Tb$_{3}$Fe$_{5}$O$_{12}$ [Ia$\bar{3}$d] / optB86b-vdW (remark: 4f levels left out) / theoretical least direct gap: 0.68 eV
Rb$_{2}$PbI$_{2}$Br$_{2}$ [I4/mmm] / HSE06 / theoretical least direct gap: 2.63 eV / theoretical band gap with spin-orbit coupling: 1.75 eV / theoretical least direct gap with spin-orbit coupling: 1.75 eV
Rb$_{2}$Ac$_{2}$NpS$_{6}$ [C2/m] / HSE06 / theoretical least direct gap: 2.83 eV
C$_{11}$H$_{14}$BCoF$_{4}$ [Cc] / r2SCAN+rVV10 / theoretical least direct gap: 2.91 eV
PdSeO$_{4}$ [C2/c] / HSE06+D3 / theoretical least direct gap: 3.55 eV / density: 4.88 g/cm³ / energy above competing phases: 18 meV/atom
MgMn2S4 [P2/m] / r2SCAN / theoretical least direct gap: 0.93 eV
Na$_{3}$LaSm$_{2}$Se$_{6}$ [C2/m] / HSE06 (remark: 4f levels left out) / theoretical least direct gap: 3.01 eV
Na$_{2}$CaCdSb$_{2}$ [Pmc2$_{1}$] / HSE06 / theoretical least direct gap: 1.02 eV / theoretical band gap with spin-orbit coupling: 0.79 eV / theoretical least direct gap with spin-orbit coupling: 0.79 eV
CsLi$_{2}$Cd$_{2}$Cl$_{7}$ [I4/mmm] / HSE06 / theoretical least direct gap: 4.38 eV / theoretical band gap with spin-orbit coupling: 3.91 eV
TlAc(SeO$_{4}$)$_{2}$ [C2/m] / HSE06 / theoretical least direct gap: 5.42 eV / theoretical band gap with spin-orbit coupling: 5.28 eV / theoretical least direct gap with spin-orbit coupling: 5.37 eV
BaP2 [C2/m] / HSE06 / theoretical least direct gap: 0.58 eV / theoretical band gap with spin-orbit coupling: 0.38 eV / theoretical least direct gap with spin-orbit coupling: 0.58 eV
ThOS [P4/nmm] / r2SCANh / theoretical least direct gap: 2.13 eV [experiment: optical gap 2.22 eV (at an unstated temperature, by optical absorption, on a single crystal)]